When LiSr<sub>2</sub>CoN<sub>2</sub> (space group P4<sub>2</sub>/mnm) is calculated with r2SCAN, the centroid of the Li-projected phonon DOS is 350 1/cm, the centroid of the Sr-projected phonon DOS is 133 1/cm, the centroid of the Co-projected phonon DOS is 205 1/cm and the centroid of the N-projected phonon DOS is 406 1/cm. When AgInGeSe<sub>4</sub> (space group I-4) is calculated with r2SCAN+rVV10, the centroid of the Ag-projected phonon DOS is 77 1/cm, the centroid of the In-projected phonon DOS is 123 1/cm, the centroid of the Ge-projected phonon DOS is 198 1/cm and the centroid of the Se-projected phonon DOS is 146 1/cm. We ran r2SCAN+rVV10 on 3R-NbS<sub>2</sub> (space group R3m) and found that its average phonon wavenumber is 252 1/cm, its Debye temperature from the mean phonon frequency is 483 K, its width of the widest forbidden frequency range between phonon bands is 0 1/cm, its E<sub>ZPE</sub> is 46.9 meV per atom and its specific isochoric heat capacity c<sub>v</sub> at T = 298 K is 0.417 J g⁻¹ K⁻¹. Experiment gives it a Debye temperature of 361 K (3-layer polytype, powder, calorimetric, relaxation calorimetry). We ran r2SCAN on CrMnAs (space group P4/nmm) and found that its average phonon wavenumber is 159 1/cm, its Debye temperature from the mean phonon frequency is 306 K, its width of the widest forbidden frequency range between phonon bands is 0 1/cm, its E<sub>ZPE</sub> is 29.7 meV per atom and its specific isochoric heat capacity c<sub>v</sub> at T = 298 K is 0.389 J g⁻¹ K⁻¹. When CaMgGeO<sub>4</sub> olivine is calculated with r2SCAN, the centroid of the Ca-projected phonon DOS is 233 1/cm, the centroid of the Mg-projected phonon DOS is 307 1/cm, the centroid of the Ge-projected phonon DOS is 300 1/cm and the centroid of the O-projected phonon DOS is 454 1/cm. When SrMnPtO<sub>6</sub> (space group P312) is calculated with r2SCAN, the centroid of the Sr-projected phonon DOS is 118 1/cm, the centroid of the Mn-projected phonon DOS is 311 1/cm, the centroid of the Pt-projected phonon DOS is 194 1/cm and the centroid of the O-projected phonon DOS is 440 1/cm. When NiP (space group Pbca) is calculated with r2SCAN, the centroid of the Ni-projected phonon DOS is 206 1/cm and the centroid of the P-projected phonon DOS is 302 1/cm. When SrZn<sub>2</sub>N<sub>2</sub> (space group P-3m1) is calculated with r2SCAN, the centroid of the Sr-projected phonon DOS is 151 1/cm, the centroid of the Zn-projected phonon DOS is 170 1/cm and the centroid of the N-projected phonon DOS is 412 1/cm. We ran r2SCAN on AgCuHgGeS<sub>4</sub> (space group I-4) and found that its centroid of the Ag-projected phonon DOS is 71 1/cm, its centroid of the Cu-projected phonon DOS is 114 1/cm, its centroid of the Hg-projected phonon DOS is 53 1/cm, its centroid of the Ge-projected phonon DOS is 198 1/cm and its centroid of the S-projected phonon DOS is 255 1/cm. When GePN<sub>3</sub> (space group P2<sub>1</sub>) is calculated with r2SCAN, the centroid of the Ge-projected phonon DOS is 283 1/cm, the centroid of the P-projected phonon DOS is 578 1/cm and the centroid of the N-projected phonon DOS is 647 1/cm. When Ag<sub>2</sub>MgSnS<sub>4</sub> (space group P-42m) is calculated with r2SCAN, the centroid of the Ag-projected phonon DOS is 66 1/cm, the centroid of the Mg-projected phonon DOS is 249 1/cm, the centroid of the Sn-projected phonon DOS is 141 1/cm and the centroid of the S-projected phonon DOS is 242 1/cm. We ran r2SCAN on V<sub>3</sub>S<sub>4</sub> (space group C2/m) and found that its average phonon wavenumber is 254 1/cm, its Debye temperature from the mean phonon frequency is 487 K, its width of the widest forbidden frequency range between phonon bands is 0 1/cm, its E<sub>ZPE</sub> is 47.2 meV per atom and its specific isochoric heat capacity c<sub>v</sub> at T = 298 K is 0.544 J g⁻¹ K⁻¹. We ran r2SCAN on Zn<sub>2</sub>GeSiAs<sub>4</sub> (space group I-42m) and found that its centroid of the Zn-projected phonon DOS is 160 1/cm, its centroid of the Ge-projected phonon DOS is 183 1/cm, its centroid of the Si-projected phonon DOS is 325 1/cm and its centroid of the As-projected phonon DOS is 181 1/cm. We ran r2SCAN on Sr<sub>4</sub>(CN<sub>2</sub>)N<sub>2</sub> (space group Pnma) and found that its centroid of the Sr-projected phonon DOS is 131 1/cm, its centroid of the C-projected phonon DOS is 834 1/cm and its centroid of the N-projected phonon DOS is 411 1/cm. We ran r2SCAN on AlAsTe (space group Pca2<sub>1</sub>) and found that its centroid of the Al-projected phonon DOS is 236 1/cm, its centroid of the As-projected phonon DOS is 169 1/cm and its centroid of the Te-projected phonon DOS is 115 1/cm. When MgSO<sub>3</sub>·6H<sub>2</sub>O (space group R3) is calculated with r2SCAN+rVV10, the centroid of the Mg-projected phonon DOS is 315 1/cm, the centroid of the H-projected phonon DOS is 1685 1/cm, the centroid of the S-projected phonon DOS is 483 1/cm and the centroid of the O-projected phonon DOS is 416 1/cm.